{"formula": "ZnAl2Te3Se", "sg": "P1", "xc": "r2SCAN and r2SCAN+rVV10", "remark": "signs depend on the cell's orientation", "electro-optical coefficient r22 [pm/V]": -0.41, "electro-optical coefficient r42 [pm/V]": -0.34, "electro-optical coefficient r32 [pm/V]": -0.32, "electro-optical coefficient r13 [pm/V]": 0.24, "electro-optical coefficient r33 [pm/V]": -0.23, "electro-optical coefficient r11 [pm/V]": -0.23}
{"formula": "Ag(AsF6)F(001)", "sg": "Pnma", "case": "outermost layer 2 F (out of AsF2), subsurface F, As (out of AsF2) and F, from the bulk band edges", "xc": "r²SCAN", "E_vac − E_VBM [eV]": 9.86}
{"formula": "Hf2PS2", "sg": "R-3m", "xc": "r2SCAN+rVV10", "absorption cross section per unit volume of a small sphere in water from 400 to 700 nm [μm²/μm³]": 16, "absorption cross section per unit volume of a small sphere in water from 700 to 1350 nm [μm²/μm³]": 8.1}
{"formula": "FeSiO3", "sg": "Pbca", "xc": "PBE+D3", "remark": "D3 may have made this false; it relaxed far from the starting structure", "mean atomic volume [Å³ per atom]": 11.4, "lab value": "volume = 10.94 Å³/atom (297 K, diffraction)"}
{"formula": "Fe4OF7", "sg": "P21", "xc": "HSE", "maximum absolute local magnetic moment on Fe (atomic-sphere integration) [μ_B]": 3.85, "maximum absolute local magnetic moment on O (atomic-sphere integration) [μ_B]": 0.18}
{"formula": "NaSrBeF5", "sg": "C2/c", "xc": "r2SCAN shifted to the HSE06 gap", "refractive index at 589 nm for light polarized along c": 1.38, "index of refraction for 589 nm light polarized perpendicular to the bc-plane": 1.39, "index of refraction along b at a wavelength of 589 nm": 1.40}
{"formula": "W5Nb3", "sg": "P-4m2", "case": "in the W5Mo3 lattice", "xc": "r²SCAN", "phonon-limited basal-plane resistivity at room temperature [uOhm cm]": 41.92, "c-axis resistivity due to electron-phonon scattering at room temperature [uOhm cm]": 39.10, "total EPC strength λ": 0.700, "electron MFP at room temperature [nm]": 3.405}
{"formula": "CuGaGeTe4", "sg": "I-4", "case": "calculated at 300 K", "xc": "r2SCAN+rVV10", "κph ∥ a [W m-1 K-1]": 5.1, "lattice thermal conductivity κl in the b direction [W m-1 K-1]": 5.1, "κph ∥ c [W m-1 K-1]": 4.6}
{"formula": "PtIrSi", "sg": "P4/nmm", "case": "in the PtNiSi lattice", "xc": "optB86b-vdW", "calculated bandgap [eV]": 0.00}
{"formula": "CsAcNb2O7", "sg": "P4/mmm", "xc": "r²SCAN", "formation energy relative to the convex hull [meV/atom]": 0.0, "atomization energy per atom [eV per atom]": 6.48, "density ρ [g cm⁻³]": 6.20, "SOC-corrected formation energy [eV per atom]": -3.114}
{"formula": "La0.5Y0.5Al0.5Sc0.5O3/KNb0.5Ta0.5O3 heterojunction on a (001) SrTiO3 substrate", "xc": "a dielectric-dependent hybrid + SOC", "remark": "this method failed a lab check: barrier for electrons", "barrier height for electrons going from La0.5Y0.5Al0.5Sc0.5O3 to KNb0.5Ta0.5O3 [eV]": -3.303}
{"formula": "RuPdPt6Ge4", "sg": "Pm", "xc": "GGA-PBEsol", "average Ru-site bond length (11 nearest neighbors) [angstrom]": 2.806}
{"formula": "LaCoNiP2", "sg": "I-4m2", "xc": "r²SCAN", "remark": "metallic, and in good metals electrons carry most of the heat", "bulk modulus divided by modulus of rigidity": 1.86, "longitudinal speed of sound [km/s]": 5.61, "shear wave velocity [km/s]": 3.14, "average sound velocity [km/s]": 3.49, "Debye temperature θD [K]": 411, "minimum lattice contribution to the thermal conductivity [W m-1 K-1]": 1.0}
{"formula": "Mn12O7F17", "sg": "P1", "xc": "r2SCAN+U", "elastic constant C24 [GPa]": -1.9, "elastic constant C25 [GPa]": -7.1, "elastic constant C26 [GPa]": -18.4, "elastic constant C34 [GPa]": -7.1, "elastic constant C35 [GPa]": -8.4, "elastic constant C36 [GPa]": 5.0}
{"formula": "CaNi4Ga6", "sg": "P-6m2", "xc": "r²SCAN", "g(EF) [per eV per atom]": 0.34}
{"formula": "K2Cu2PuSe4", "sg": "C2/m", "xc": "r2SCAN+rVV10 shifted to the HSE06 gap", "RI (long-wavelength limit)": 3.01, "optical dielectric constant": 9.03, "index of refraction n for 589 nm light": 2.37, "long-wavelength birefringence": 1.018, "Δn at 589 nm": 0.632, "direct optical absorption onset E_onset at 1 μm⁻¹ [eV]": 0.85}
{"formula": "BaPd2Ga2", "sg": "C2/c", "xc": "r²SCAN", "5p orbital population per Ba atom (occupied states)": 6.0, "occupied Ba 5p band centre relative to EF [eV]": -13.78, "4d orbital population per Pd atom (occupied states)": 9.4, "occupied Pd 4d band centre relative to EF [eV]": -3.33, "4s orbital population per Ga atom (occupied states)": 1.3, "occupied Ga 4s band centre relative to EF [eV]": -6.45}
{"formula": "Ca2ZrTiAs4", "sg": "P2/m", "xc": "HSE", "calculated bandgap [eV]": 0.00}
{"formula": "rhombohedral BiFeO3", "sg": "R3c", "case": "at 300 K", "xc": "r2SCAN+U", "lattice thermal conductivity (kL) [W m-1 K-1]": 3.8, "phonon thermal conductivity of the isotopically pure crystal [W m-1 K-1]": 3.8, "phonon thermal conductivity for a grain size of 100 nm [W m-1 K-1]": 2.6, "phonon thermal diffusivity [mm²/s]": 1.4, "isochoric heat capacity per unit volume [MJ/(m³ K)]": 2.73, "specific-heat-weighted anharmonic phonon linewidth in percent of frequency": 4.7, "lab value": "thermal conductivity = 2.17 W/(m K) (295 K, optothermal Raman thermometry)"}
{"formula": "Pd2CuSb", "sg": "Fm-3m", "xc": "r²SCAN", "absorption cross section per unit volume of a small sphere in water from 400 to 700 nm [μm²/μm³]": 22, "absorption cross section per unit volume of a small sphere in water from 700 to 1350 nm [μm²/μm³]": 8.2}
{"formula": "ZnAl2Se3S", "sg": "P1", "xc": "r²SCAN", "remark": "signs depend on the cell's orientation", "electro-optical coefficient r41 [pm/V]": 1.93, "electro-optical coefficient r52 [pm/V]": 1.91, "electro-optical coefficient r63 [pm/V]": 1.78, "electro-optical coefficient r51 [pm/V]": -0.30, "electro-optical coefficient r43 [pm/V]": 0.24, "electro-optical coefficient r42 [pm/V]": 0.18}
{"formula": "2H-tungsten(IV) selenide", "xc": "r2SCAN+rVV10", "rms thermal displacement of W atoms parallel to c at 298 K [angstrom]": 0.064, "W RMS displacement ⊥ c at 298 K [angstrom]": 0.066, "rms thermal displacement of Se atoms parallel to c at 298 K [angstrom]": 0.069, "Se RMS displacement ⊥ c at 298 K [angstrom]": 0.074}
{"formula": "Cr2Mn4Zn3C3", "sg": "C2/c", "xc": "r²SCAN", "ωp [eV]": 1.14, "square root of the mean-square Fermi velocity [×10⁵ m/s]": 1.62, "λ × ρ0 [×10⁻¹⁶ Ω m²]": 66.3, "minimum unscreened plasma frequency [eV]": 0.77, "largest intraband plasma frequency [eV]": 1.39, "product of bulk resistivity and mean free path (ρ0λ) along the optimal axis [×10⁻¹⁶ Ω m²]": 47.7}
{"formula": "Sc2Mg2Ag(101)", "sg": "I4/mmm", "case": "outermost layer half a plane of Ag, subsurface Mg", "xc": "r²SCAN", "surface energy γ [J/m²]": 1.20}
{"formula": "Nb2Co12As7", "sg": "P-6", "xc": "r²SCAN", "mean atomic volume [Å³ per atom]": 12.6}
{"formula": "Sr2SmCu2GaO7", "sg": "Ima2", "xc": "r²SCAN", "bulk elastic modulus [GPa]": 127}
{"formula": "beta-quartz GeO2", "sg": "P6222", "xc": "r²SCAN", "formation energy relative to the convex hull [meV/atom]": 134, "atomization energy per atom [eV per atom]": 4.87, "density ρ [g cm⁻³]": 3.55, "lab value": "GeO2 (rutile, P42/mnm): cohesive energy = 340.9 kcal/mol; GeO2 (tetragonal, P42/mnm): density = 6.239 g/cm³ (298 K)"}
{"formula": "NbNi6Cu5", "sg": "P2/m", "xc": "r²SCAN", "4d orbital population per Nb atom (occupied states)": 4.5, "occupied Nb 4d band centre relative to EF [eV]": -3.42, "3d orbital population per Ni atom (occupied states)": 8.9, "occupied Ni 3d band centre relative to EF [eV]": -1.78, "3d orbital population per Cu atom (occupied states)": 9.7, "occupied Cu 3d band centre relative to EF [eV]": -3.03}
{"formula": "Se-As glass (24 at.% As, balance Se)", "xc": "r2SCAN+rVV10", "remark": "a learned potential made the glass; this method failed its lab check; its conductivities tend to be low", "κAF(100 K) [W m-1 K-1]": 0.130, "κAF(150 K) [W m-1 K-1]": 0.137, "κAF(200 K) [W m-1 K-1]": 0.140, "κAF(250 K) [W m-1 K-1]": 0.141, "κAF(400 K) [W m-1 K-1]": 0.143, "κAF(500 K) [W m-1 K-1]": 0.144}
{"formula": "Na2PdPtO4", "sg": "P2/m", "xc": "r²SCAN", "calculated minimum vertical gap between the valence and conduction bands [eV]": 1.59, "calculated band gap with SOC [eV]": 1.26}
{"formula": "C9H13F6N2O2PRu", "sg": "P1", "xc": "r2SCAN+rVV10", "me* at 6° from [101] [m_0]": 15}
{"formula": "Mg0.25Zn0.75GeAs2", "sg": "I-42d", "case": "random alloy", "xc": "r²SCAN", "E_form [eV per atom]": -0.26}